Calculated properties

amorphous Al44Si26B18Mg12 oxynitride with 8% N by r²SCAN+rVV10 (remark: a learned potential made the glass) => dens. 2.693 g/cc, modulus of elasticity in tension 101.821 GPa, avg. CN of cations 4.083, bond length (mean) 1.740 Å, ΔE_f -2.823 eV/atom
Ca6Nb5S16 (Cm), no spin by r2SCAN meta-GGA => crystallographic density D_x 3.44 g/cc, cohesion energy 5.08 eV/atom, density of states at the Fermi level 0.616 per eV per atom
GdSeF (P4/nmm) by r2SCAN meta-GGA => crystallographic density D_x 7.71 g/cc, decomposition energy (negative if stable) -5 meV atom⁻¹, cohesion energy 5.63 eV/atom
hexagonal GaS by r²SCAN+rVV10 => crystallographic density D_x 3.92 g/cc, decomposition energy (negative if stable) -92 meV atom⁻¹, cohesion energy 3.81 eV/atom [experimental value: density 3.86 g/cm³ (hexagonal (lamellar))]
amorphous La50Al40Hf10 oxynitride with 31% N by r²SCAN+rVV10 (remark: a learned potential made the glass) => mass density ρ_m 5.66 g/cc
BP (No. 186) by r2SCAN meta-GGA => crystallographic density D_x 2.97 g/cc, decomposition energy (negative if stable) -293 meV atom⁻¹, cohesion energy 5.27 eV/atom [experimental value: BP (F-43m): cohesive energy 5.14 eV per atom (with the zero-point energy taken out); BP (sphalerite, F-43m): density 2.97 g/cm³ (theoretical (X-ray) density)]
Rb2Na4Ag2SO3 (No. 6) by r2SCAN meta-GGA => crystallographic density D_x 3.611 g/cc, average nearest-neighbor distance ⟨d_NN⟩ 2.297 Å, unit-cell parameter a 5.805 Å, unit cell dimension b 4.161 Å, cell length c 10.64 Å, β angle of the conventional unit cell 90.02 deg
BaMg2AuIn (I4mm) by r2SCAN meta-GGA (remark: elastically unstable) => crystallographic density D_x 5.99 g/cc
LaHfFe2 (No. 139) by r2SCAN meta-GGA => crystallographic density D_x 8.56 g/cc, decomposition energy (negative if stable) 257 meV atom⁻¹, cohesion energy 4.84 eV/atom, density of states at the Fermi level 0.65 per eV per atom
NiAlTaO6 (P42nm) by r²SCAN+U => crystallographic density D_x 6.86 g/cc, decomposition energy (negative if stable) 137 meV atom⁻¹
PtRh4Ti5 (No. 123) by r2SCAN meta-GGA => crystallographic density D_x 9.396 g/cc, average nearest-neighbor distance ⟨d_NN⟩ 2.684 Å, unit-cell parameter a 3.215 Å, cell length c 14.47 Å, mean distance between the platinum site and the 8 closest atoms 2.714 Å
SrRhZn3 (No. 129) by r2SCAN meta-GGA => crystallographic density D_x 6.24 g/cc, decomposition energy (negative if stable) 4 meV atom⁻¹, cohesion energy 2.71 eV/atom, density of states at the Fermi level 0.44 per eV per atom
berlinite (AlPO4) (No. 152) by r2SCAN meta-GGA => crystallographic density D_x 2.61 g/cc, decomposition energy (negative if stable) -80 meV atom⁻¹, cohesion energy 5.92 eV/atom [experimental value: density 2.618 g/cm³ (berlinite, hexagonal, X-ray)]
germanium-antimony-tellurium glass (23 at.% Ge, 37 at.% Sb and 40 at.% Te) by r²SCAN+rVV10 (remark: a learned potential made the glass) => mass density ρ_m 5.80 g/cc
Hf12CrSn5C6 (No. 189) by r2SCAN meta-GGA => crystallographic density D_x 11.45 g/cc, decomposition energy (negative if stable) 31 meV atom⁻¹, cohesion energy 6.68 eV/atom, density of states at the Fermi level 0.35 per eV per atom
germanium-antimony-tellurium glass (9 at.% Ge, 53 at.% Sb and 38 at.% Te) by r²SCAN+rVV10 (remark: a learned potential made the glass) => dens. 5.944 g/cc, modulus of elasticity in tension 26.091 GPa, mean coordination number (MCN) 2.877, bond length (mean) 2.861 Å, ΔE_f 0.064 eV/atom
Zr2AsTe2 (No. 166) by DFT-LDA => crystallographic density D_x 7.02 g/cc, decomposition energy (negative if stable) -27 meV atom⁻¹, density of states at the Fermi level 0.40 per eV per atom
Ti3C2 MXene (No. 194) by r2SCAN meta-GGA => crystallographic density D_x 4.52 g/cc, decomposition energy (negative if stable) 89 meV atom⁻¹, cohesion energy 6.66 eV/atom, density of states at the Fermi level 0.27 per eV per atom
amorphous In51Si28Ga21 oxide by r²SCAN+rVV10 (remark: a learned potential made the glass) => dens. 5.291 g/cc, modulus of elasticity in tension 101.782 GPa, avg. CN of cations 5.004, bond length (mean) 1.986 Å, ΔE_f -2.187 eV/atom
Ag2Hg3Ge3S6 (No. 119) by r²SCAN+rVV10 => crystallographic density D_x 6.63 g/cc, decomposition energy (negative if stable) 87 meV atom⁻¹, cohesion energy 2.97 eV/atom, density of states at the Fermi level 0.15 per eV per atom
Pr7Co6Al7 (No. 127) by r2SCAN meta-GGA => crystallographic density D_x 6.20 g/cc
Si25.9Ba11.1O63 glass by r²SCAN+rVV10 (remark: a learned potential made the glass) => dens. 3.481 g/cc, modulus of elasticity in tension 53.766 GPa, avg. CN of cations 5.036, bond length (mean) 2.157 Å, ΔE_f -3.109 eV/atom
Ti9O2N8 (C2/m) by r2SCAN meta-GGA => crystallographic density D_x 5.09 g/cc, decomposition energy (negative if stable) 26 meV atom⁻¹, cohesion energy 6.67 eV/atom, density of states at the Fermi level 0.39 per eV per atom
glassy cobalt-tantalum (82 at.% Co and 18 at.% Ta) by r2SCAN meta-GGA (remark: a learned potential made the glass) => dens. 11.102 g/cc, ΔE_f 0.060 eV/atom